Computed values

crystal; symmetry; case; theory; remark; result; measured
hexagonal GaN(10-10) grown on GdVO4(110); -; -; r2SCAN+rVV10; -; "ideal work of separation (W_sep) 1.02 J/m^2; closest atomic contact across the interface 1.87 Å; interface dipole barrier -0.780 eV"; -
tetragonal Cs3YF6; I4/mmm; -; DFT-r2SCAN; -; energy spacing of the two uppermost valence bands 0.00 eV; -
La3AgSnS7; P63; temperature: 900, carriers: electrons, doping: 19; AMSET, without screening, in r2SCAN with spin-orbit coupling; -; "electron mobility at 900 K (AMSET) 1 cm²/Vs; AMSET thermopower at n = 10¹⁹ cm⁻³ and T = 900 K -556 μV/K; (S²σ)_max (n-type, T = 900 K, AMSET) 3.4 μW/(cm K²)"; -
triclinic C11H23FeN2SSi2; P-1; -; r2SCAN+rVV10; -; "single-crystal elastic constant C44 4.3 GPa; single-crystal elastic constant C55 6.7 GPa; single-crystal elastic constant C66 4.9 GPa; single-crystal elastic constant C14 -0.1 GPa; single-crystal elastic constant C15 -0.9 GPa; single-crystal elastic constant C16 -2.2 GPa"; -
orthorhombic Ag2CuF4; Cmce; ε_biax = +0.5% in the (001) plane; PBEsol+DMFT; -; "largest screened d-shell local moment in the paramagnetic phase 0.938 μ_B; max. instantaneous d moment 0.981 μ_B"; -
trigonal TiNbSe4; P-3m1; -; HSE06+D3(BJ); -; lowest zone-center optical phonon frequency (negative if imaginary) 41.11 cm⁻¹; -
ordered inverse spinel Mg2TiO4; -; (001) slab, terminated by half a layer of Mg over O; DFT-r2SCAN; -; "filled surface-state position with respect to the VB maximum 0.39 eV; isotropic part of the surface stress tensor (positive for tension) 0.6 N/m"; -
ZnP2; R3m; +1% biaxial strain in the (11-20) plane; DFT-PBEsol; -; cell volume per atom 15.6 Å³/atom; unstrained ZnP2 (P41212): volume = 19.99 Å³/atom (diffraction)
trigonal RbCaMn2Br8; P-3; -; r2SCAN+U+rVV10; -; density of states at the Fermi level 0.80 per eV per atom; -
hexagonal SrNi2Al9; P6/mmm; -; DFT-r2SCAN; -; "ε2 at 3 eV excluding the intraband (Drude) term 18; ε2 at 5 eV excluding the intraband (Drude) term 5.6"; -
Ag(100) grown on Dy2O3(110); -; -; r2SCAN+rVV10; -; "closest atomic contact across the interface 2.38 Å; interface dipole barrier 1.63 eV"; -
orthorhombic TaNb6Sb; Amm2; -; DFT-r2SCAN; -; "volume-normalised absorption cross-section of a small spherical particle in water over 400–700 nm 12 μm²/μm³; volume-normalised absorption cross-section of a small spherical particle in water over 700–1350 nm 3.5 μm²/μm³"; -
orthorhombic K4SnSe4; Pnma; -; r2SCAN+rVV10; -; "zz component of the Sn electric-field-gradient tensor in its principal axis system -5.07 ×10²¹ V/m²; asymmetry parameter η of the Sn EFG tensor 0.37"; -
trigonal Ag2Cu7; P-31m; -; DFT-HSE06; -; D(E) averaged from about 0.2 eV below to about 0.2 eV above EF 0.229 states/eV per atom; -
Na2UW2O10; P-1; -; DFT-r2SCAN; -; "single-crystal elastic constant C45 5.5 GPa; single-crystal elastic constant C46 3.9 GPa; single-crystal elastic constant C56 0.3 GPa"; -
Li4RhAu6Ge6; Im-3m; -; DFT-r2SCAN; -; "density ρ 10.20 g cm⁻³; cohesive energy per atom 3.55 eV per atom; DOS at EF 0.282 per eV per atom"; -
hexagonal HfZrPt6; P63/mmc; -; DFT-r2SCAN; metallic, and in good metals electrons carry most of the heat; "K/G 2.22; longitudinal elastic wave velocity (vl) 4.62 km s⁻¹; S-wave velocity VS 2.45 km s⁻¹; vm 2.74 km s⁻¹; characteristic Debye temperature Θ 322 K; minimum lattice thermal conductivity κ_min 0.83 W/(m K)"; -
La2Ir4CuGe3; P-4m2; -; DFT-r2SCAN; -; "Drude plasma frequency 3.24 eV; rms band velocity at the Fermi level 3.88 ×10⁵ m/s; electrical resistivity times electron MFP 19.6 ×10⁻¹⁶ Ω m²; ωp,min 1.99 eV; largest principal plasma frequency 3.71 eV; product of resistivity and electron mean free path along the most favourable axis 15.4 ×10⁻¹⁶ Ω m²"; -
hexagonal BaAl2O4; P63; interstitial Ba; r2SCAN with HSE06 band edges; further charges may be stable; emission FWHM at 300 K for hole capture in charge state +1 0.64 eV; -
monoclinic InAl7Sb8; C2; -; r2SCAN+rVV10; -; ΔEf -0.23 eV per atom; -
tetragonal TiAl3; I4/mmm; -; HISS; -; D(E) averaged from about 0.4 eV below to about 0.4 eV above EF 0.267 states/eV per atom; -
Ca3Cr2Si3O12; Ia-3d; -; DFT-r2SCAN; -; ΔEf -3.09 eV per atom; formation enthalpy = -6034.6 kJ/mol (uvarovite, 298 K)
triclinic C2H8Cl3CuN; P-1; -; r2SCAN+rVV10; -; "energy above the ground-state hull 60 meV per atom; cohesive energy per atom 3.60 eV per atom; density ρ 2.10 g cm⁻³"; -
tetragonal BiGa2Se4; P4/nnc; -; r2SCAN+rVV10; -; bulk modulus B 26 GPa; -